Formula	Space group	Case	observed	Method	Average volume per atom [Å³ per atom]
NiPtCuAl3	Pmm2	-	-	GGA-PBEsol	15.8
AlMn<sub>2</sub>W	Fm-3m	-	-	r²SCAN	14.3
CsAlAsH	P3m1	-	-	TM	24.1
AlAu<sub>3</sub>La<sub>2</sub>	Pmm2	-	-	r²SCAN	24.2
BaS<sub>3</sub>Sn<sub>2</sub>	I4/mmm	-	BaS3Sn2 (P21/m): volume 26.70 Å³/atom (diffraction)	HSE	27.7
BeCdO<sub>2</sub>	I-42d	at 4.5 GPa	-	r²SCAN	10.1
Cs<sub>2</sub>LaPuS<sub>4</sub>	P2/m	-	-	r²SCAN+rVV10	31.3
Br<sub>8</sub>Hg<sub>3</sub>Rb<sub>2</sub>	C2/m	-	-	r²SCAN+rVV10	36.2
C<sub>2</sub>H<sub>6</sub>KO<sub>10</sub>P<sub>2</sub>V<sub>2</sub>	P-1	-	volume 11.66 Å³/atom (293 K, diffraction)	r²SCAN+U+rVV10	11.2
Fr2NaLiSe2	P-4m2	+1.5% uniaxial strain along [100]	-	HSE	33.1
Au<sub>4</sub>Cu<sub>4</sub>Pt	I4/mmm	-	-	r²SCAN	14.7
C<sub>18</sub>H<sub>16</sub>N<sub>4</sub>O<sub>2</sub>	P-1	-	volume 9.82 Å³/atom (293 K, diffraction)	HSE06+D3(BJ)	9.1
Mg<sub>2</sub>SSe<sub>4</sub>TeZn<sub>4</sub>	C2/m	-	-	r²SCAN+rVV10	19.6
BeN<sub>2</sub>Ti<sub>4</sub>	Cmcm	-	-	r²SCAN	11.6
Bi<sub>2</sub>FeInO<sub>6</sub>	R3	-	-	r²SCAN+U	13.5
CoLaP	I4<sub>1</sub>md	-	-	r²SCAN+SOC	18.8